Calculated properties

Compound  Symmetry  Case  experiment  Functional  Remark  Result
rhombohedral AlCdSbTe  R3m  Mg_Al center  -  HSE06  -  acceptor ionization energy (−1/0) 0.05 eV; (−1/0) CTL below the CBM 1.73 eV
orthorhombic PtNiY6  Pmc2_1  -  -  r2SCAN  -  N(EF) 0.91 per eV per atom
orthorhombic NbON  Fdd2  -  NbON (P21/c): optical gap = 2.1 eV (at an unstated temperature, on a film)  r²SCAN + spin-orbit coupling  -  SOC-corrected r2SCAN band gap 1.44 eV
trigonal PtLaSbO6  P312  -  -  r2SCAN  -  heat capacity per unit mass at constant volume and 298 K 0.305 kJ/(kg K)
CaVB4  P6/mmm  -  -  r2SCAN  -  λ_dip (reflectance) 560 nm; reflectance at the dip minimum 43 %
tetragonal AgCuBaSb2(001) surface  P4/nmm  terminated by half a layer of Ag over Sb  -  r²SCAN+rVV10  -  E_surf 1.03 J/m²
antifluorite Mg2Ge  Fm-3m  -  -  r²SCAN shifted to the HSE06 gap  -  direct-transition absorption coefficient α(589 nm) 2.4 per μm; ideal solar conversion efficiency of a 0.5 micron thick PV cell without phonon-assisted absorption 3.7 %
CeInSiS4  P-1  -  -  r²SCAN+rVV10  -  average volume of cerium atoms by Bader partitioning 20.1 Å3; average volume of indium atoms by Bader partitioning 28.7 Å3; average volume of silicon atoms by Bader partitioning 5.4 Å3; average volume of sulfur atoms by Bader partitioning 29.8 Å3
orthorhombic IrRu2Fe  Pnma  99Ru Mössbauer parameters  -  r2SCAN  -  average Mössbauer isomer shift (IS) referenced to ruthenium metal -0.06 mm/s
chalcopyrite MgSiAs2  -  (001) in-plane biaxial strain of +3%, no out-of-plane cell relaxation  -  HSE06  -  avg. NN distance rNN 2.470 angstrom; minimum first-shell distance around Mg 2.692 angstrom; distance from Mg to its farthest first-shell neighbor 2.692 angstrom
orthorhombic RhLi3H4  Cmcm  n-type conduction  -  HSE06 + spin-orbit coupling  -  Seebeck coefficient (1e+18 cm⁻³ doping, 600 K) -570 uV/K; Seebeck coefficient (1e+19 cm⁻³ doping, 600 K) -374 uV/K; Seebeck coefficient (1e+20 cm⁻³ doping, 600 K) -193 uV/K; Seebeck coefficient (1e+21 cm⁻³ doping, 600 K) -77 uV/K
monoclinic AgP2  P2_1/c  at T = 300 K  -  r2SCAN  -  ω at 50% κph accumulation 36 cm^-1; ω at 90% κph accumulation 200 cm^-1
antimonene on WS2  -  -  -  r²SCAN+rVV10  -  interlayer binding energy 13.64 meV/Å²; interlayer spacing 3.638 angstrom; interface dipole (ID) -0.019 eV
In0.25Al0.75Sb–GaAs0.0625Sb0.9375 heterointerface, strained to GaSb (001)  -  -  -  HSE06 + spin-orbit coupling  -  conduction band offset ΔEc (positive if lower in the first layer) -0.533 eV; valence band offset ΔEv (positive if lower in the second layer) -0.229 eV; calculated Eg(first layer) 1.262 eV; calculated Eg(second layer) 0.500 eV
K3NaSn2O6  C2/m  -  -  r2SCAN  -  electron DOS effective mass 0.38 mₑ; effective conduction band density of states (300 K) 5.8e+18 cm⁻³; energy separation between the two lowest conduction bands 3.33 eV; valence-band hole effective mass 5.3 mₑ; effective hole mass for density of states calculations 8.3 mₑ; effective DOS Nv (T = 300 K) 6e+20 cm⁻³
rhombohedral TlAsF6  R-3  (11-20) biaxial strain, ε = -1.5%  -  GW (G0W0@PBEsol)  -  calculated lowest direct band-gap energy E_dir 8.693 eV
monoclinic IrNi3Te8  C2/m  -  -  r²SCAN+rVV10  -  unscreened Drude plasma frequency ħω_p 3.29 eV; smallest principal value of unscreened ħω_p 2.91 eV; lowest plasmon frequency 18.77 eV; −ε′/ε″ (633 nm) 0.31; opaque-surface solar absorptance α_sol 39 %; light transmittance τv of a 10 nm layer 26 %
tetragonal PtRhMnHf  I-4m2  -  -  r²SCAN + spin-orbit coupling  -  mL(Hf) with spins along the c direction -0.002 μB; orbital moment of Hf for a-axis magnetisation -0.001 μB
orthorhombic InZn8Ag4  Pmm2  -  -  r2SCAN  -  per-atom electron population of the occupied Ag(4d) states 9.8; mean energy of the filled silver 4d states measured from the Fermi level -5.45 eV; per-atom electron population of the occupied Zn(3d) states 10; mean energy of the filled zinc 3d states measured from the Fermi level -7.81 eV; per-atom electron population of the occupied In(5s) states 1.3; mean energy of the filled indium 5s states measured from the Fermi level -5.90 eV
monoclinic Cu2Ba3P4  C2/m  -  -  r2SCAN  -  λ_dip (reflectance) 630 nm; reflectance at the dip minimum 33 %
monoclinic Cu2YO4  C2/c  transition: Néel  -  HSE06 fit to orders  from a doubtful fit  mean-field T_N from exchange constants fitted to magnetic orderings in HSE06 16 K; paramagnetic Curie temperature θp by energy-mapping analysis with HSE06 4 K; width of the magnon spectrum from mapping HSE06 energies of magnetic orders onto a spin model 13 meV; spin-wave velocity vsw from exchange constants fitted to magnetic orders in HSE06 3.1 km s⁻¹
hexagonal Ir6VTa  P-6m2  -  -  r2SCAN  -  volume 14.4 Å³ per atom
NiAs-type NiBi  P63/mmc  -  -  PBEsol+DMFT at 600 K with a fixed double counting  -  magnetic-ion character at the poorer band edge in DMFT, set to 0 if gapless or if a wide band determines the gap 0.00 %
InSiTe3  P-31m  electrons  -  HSE06 + spin-orbit coupling  -  Seebeck coefficient (1e+18 cm⁻³ doping, 900 K) -437 uV/K; Seebeck coefficient (1e+19 cm⁻³ doping, 900 K) -420 uV/K; Seebeck coefficient (1e+20 cm⁻³ doping, 900 K) -233 uV/K; Seebeck coefficient (1e+21 cm⁻³ doping, 900 K) -84 uV/K